GFN1-xTB (tight binding) gives B₃N₂As (I-4m2, #119) a volume of 8 Å³/atom.
PET-OMAD-S (machine-learned potential) gives hcp Sc a volume of 24 Å³/atom. In the lab, it shows a volume of 24.97 Å³/atom (diffraction).
r2SCAN+rVV10 gives Nb₂InC MAX phase (P6₃/mmc, #194) a volume of 16 Å³/atom.
PET-OMAD-S (machine-learned potential) predicts that ZrMo₂ Laves phase (at 10 GPa) has a volume of 17 Å³/atom. In the lab, ZrMo2 (Fd-3m) at ambient pressure shows a volume of 18.15 Å³/atom (diffraction).